{"formula": "IrGeAs3", "sg": "P21, No. 4", "xc": "DFT-r2SCAN", "ΔHf [eV atom⁻¹]": -0.27}
{"formula": "NbMoGe4", "sg": "P4/mmm, No. 123", "xc": "PET-OMat-S (machine-learned potential)", "ΔHf [eV atom⁻¹]": -0.20}
{"formula": "manganese disulfide", "sg": "P21/c, No. 14", "xc": "DFT-PBE", "ΔHf [eV atom⁻¹]": -0.56, "measured": "MnS2 (hauerite, Pa-3): formation enthalpy -223.8 kJ/mol (298 K)"}
{"formula": "Ni3Be2Sb2", "sg": "R-3m, No. 166", "xc": "r2SCAN+rVV10", "ΔHf [eV atom⁻¹]": -0.28}
{"formula": "HT-clinoenstatite magnesium metasilicate", "xc": "DFT-HSE06", "ΔHf [eV atom⁻¹]": -2.92, "measured": "MgSiO3 (I): formation enthalpy -1548.9 kJ/mol (298.15 K, HF solution calorimetry)"}
{"formula": "InGaSe3", "sg": "Cc, No. 9", "xc": "DFT-r2SCAN", "ΔHf [eV atom⁻¹]": -0.69}
{"formula": "Ba2BiSbO6", "sg": "R-3, No. 148", "case": "no spin", "xc": "r2SCAN+rVV10", "ΔHf [eV atom⁻¹]": -2.32}
{"formula": "PtS2", "sg": "Fd-3m", "xc": "r2SCAN+rVV10", "ΔHf [eV atom⁻¹]": -0.43, "measured": "PtS2 (P-3m1): formation enthalpy -110 kJ/mol (at 298 K)"}
{"formula": "cubic spinel zinc indate", "xc": "r2SCAN+U", "ΔHf [eV atom⁻¹]": -1.84}
{"formula": "FeB-type hafnium monoboride", "xc": "DFT-r2SCAN", "ΔHf [eV atom⁻¹]": -0.80, "measured": "HfB (phase not stated): formation enthalpy -47 kcal/mol (298 K)"}
{"formula": "KYbSi2O6", "sg": "C2/c, No. 15", "xc": "DFT-r2SCAN", "ΔHf [eV atom⁻¹]": -3.06}
{"formula": "AlTe2", "sg": "C2/m, No. 12", "xc": "optB88-vdW", "ΔHf [eV atom⁻¹]": -0.29}
{"formula": "LiTiN2", "sg": "R-3m, No. 166", "xc": "DFT-r2SCAN", "ΔHf [eV atom⁻¹]": -0.99}
{"formula": "KIr3B2", "sg": "P6/mmm", "case": "no spin", "xc": "DFT-r2SCAN", "ΔHf [eV atom⁻¹]": -0.22}
{"formula": "Ta2PtAl5", "sg": "P4/mmm, No. 123", "xc": "PW91", "remark": "doubtful: it includes the strain energy of another functional's geometry", "ΔHf [eV atom⁻¹]": -0.28}
{"formula": "Mg2AlTaN4", "sg": "P2/m, No. 10", "xc": "DFT-HSE06", "ΔHf [eV atom⁻¹]": -1.17}
{"formula": "Li8MgGe", "sg": "P4/n", "xc": "DFT-PBE", "ΔHf [eV atom⁻¹]": -0.15}
{"formula": "rock-salt boron phosphide", "xc": "PBE+D3", "ΔHf [eV atom⁻¹]": 0.56, "measured": "BP (F-43m): formation enthalpy -0.598 eV per atom (from β-rhombohedral boron and white phosphorus, at 298 K, by fluorine combustion calorimetry)"}
{"formula": "β-tin-type indium antimonide", "sg": "I-4m2, No. 119", "xc": "DFT-r2SCAN", "ΔHf [eV atom⁻¹]": -0.04, "measured": "InSb (F-43m): formation enthalpy -30.5 kJ/mol (298.15 K)"}
{"formula": "TiAgPt2", "sg": "P-6m2, No. 187", "xc": "DFT (LDA)", "ΔHf [eV atom⁻¹]": -0.43}
{"formula": "NaSn5", "sg": "P-421m", "xc": "DFT-r2SCAN", "ΔHf [eV atom⁻¹]": -0.07}
{"formula": "CsCl-type LiAg", "sg": "Pm-3m", "xc": "PET-OMAD-S (machine-learned potential)", "ΔHf [eV atom⁻¹]": -0.18}
{"formula": "Cs3FeAuO4", "sg": "C2/c, No. 15", "xc": "DFT-r2SCAN", "ΔHf [eV atom⁻¹]": -1.28}
{"formula": "Y(OH)3", "sg": "R3c", "xc": "r2SCAN+rVV10", "ΔHf [eV atom⁻¹]": -2.06, "measured": "Y(OH)3 (P63/m): formation enthalpy -1413 kJ/mol (298 K)"}
{"formula": "LaNi2Be3Al6", "sg": "P6/mmm, No. 191", "xc": "DFT-PBE", "ΔHf [eV atom⁻¹]": -0.36}
{"formula": "calcium pentafluoroaluminate", "sg": "Cm, No. 8", "xc": "DFT-PBE", "ΔHf [eV atom⁻¹]": -3.63}
{"formula": "NbRu2Ti", "sg": "Fm-3m, No. 225", "xc": "DFT-PBEsol", "ΔHf [eV atom⁻¹]": -0.46}
{"formula": "PbIF7", "sg": "P-421m, No. 113", "xc": "DFT-PBE", "ΔHf [eV atom⁻¹]": -1.80}
{"formula": "BaCu(SeO3)2", "sg": "C2/c", "xc": "DFT-r2SCAN", "ΔHf [eV atom⁻¹]": -1.44}
{"formula": "CuSnSbSe3", "sg": "Pmn21", "xc": "DFT-r2SCAN", "ΔHf [eV atom⁻¹]": -0.32}
{"formula": "RbCuSe", "sg": "Cmcm, No. 63", "xc": "r2SCAN+rVV10", "ΔHf [eV atom⁻¹]": -0.79}
{"formula": "aragonite-type praseodymium borate", "xc": "DFT-r2SCAN", "ΔHf [eV atom⁻¹]": -3.28}